DFT results

* K4EuP2S8 (Ibam, No. 72): r²SCAN+rVV10 phonon cutoff frequency 600 1/cm, ωLO,max at Γ 597 1/cm, phonon band centre 207 1/cm, θD (from mean phonon frequency) 397 K, maximum phonon gap width Δω_max 142 1/cm, zero-point energy correction 38.4 meV/atom
* NaBiCoCl6 (P-31c, No. 163): r²SCAN+U+rVV10 net spin moment 0.0 μ_B/atom
* Co10GeB3 (Fm-3m, No. 225): r2SCAN meta-GGA ħω_p 2.17 eV, rms band velocity at the Fermi level 1.24 ×10⁵ m/s, ρλ 20.4 ×10⁻¹⁶ Ω m², spin polarization P of the electric current 70 %
* Sc2Cr2C3 (C2/m): r2SCAN meta-GGA volume per atom 12 Å^3/atom
* NaPrSe2 (R-3m, No. 166): r²SCAN+rVV10 shear modulus 25.8 GPa, modulus of elasticity in tension 63.7 GPa, Poisson's ratio ν 0.23, mass density 4.89 g cm⁻³, B 38.8 GPa, universal elastic anisotropy index 0.42
* VO2 (C2/c, No. 15): r²SCAN+U bulk elastic modulus 114 GPa [observed: VO2 (monoclinic M1, P21/c): bulk modulus = 194 GPa (single crystal, 300 K, single-crystal XRD equation of state)]
* W4Ru3Ir (Fmm2, No. 42): r2SCAN meta-GGA volume per atom 15 Å^3/atom
* Bi2PdZrO6 (C2): r2SCAN meta-GGA Zr 4d orbital occupancy per atom 1.7, occupied Zr 4d band center relative to the valence band maximum -4.16 eV, O 2p orbital occupancy per atom 5.0, occupied O 2p band center relative to the valence band maximum -3.36 eV
* MnAuCuAl (F-43m, No. 216), (110) surface plane, d_slab = 6.5 Å: GGA-PBEsol density of states within about 0.2 eV of the Fermi energy 0.439 states/eV per atom, largest on-site spin moment 3.866 Bohr magnetons
* Ag3SnI2F6 (C2/m, No. 12): r2SCAN meta-GGA total spin moment (SOC included) 0.41 μB per formula unit
* Bi(0001) on Li2O(111) (antifluorite structure): r²SCAN+rVV10 (remark: this method failed a lab check: a work of adhesion's change between two substrates) reversible work per unit area to separate the interface into two free surfaces 0.290 J/m^2, Wad (capped at 2γ_metal) 0.289 J/m^2, contact angle (CA) 94.0 degrees
* Rb2TlAgCl6 (P21/c, No. 14): r²SCAN+rVV10 distance to the convex hull 0.0 meV/atom, energy of cohesion 3.01 eV/atom, mass density 4.15 g cm⁻³, DFT+SOC formation energy -1.492 eV/atom
* P4/mmm Ba2Nb5O9(001) on R-3m Sb2Te2Se(0001): r²SCAN+rVV10 (remark: this method failed a lab check: work of separation) work per unit area to separate the interface into two free surfaces 0.739 J/m^2
* Ru2Si3 (Pbcn, No. 60), (100) surface plane, top layer Si, then 2 Ru: r2SCAN meta-GGA work function Φ 4.8 eV
* YRuPd2Ga4 (R-3m, No. 166): r2SCAN meta-GGA yttrium 4d density of states at the Fermi energy per eV per yttrium atom 0.61, ruthenium 4d density of states at the Fermi energy per eV per ruthenium atom 0.84, palladium 4d density of states at the Fermi energy per eV per palladium atom 0.24, gallium 4s density of states at the Fermi energy per eV per gallium atom 0.037, gallium 4p density of states at the Fermi energy per eV per gallium atom 0.28
* HfSn5N8 (R-3m, No. 166): r2SCAN meta-GGA (remark: doubtful) orientationally averaged effective hole mass (harmonic average) 1.170 m0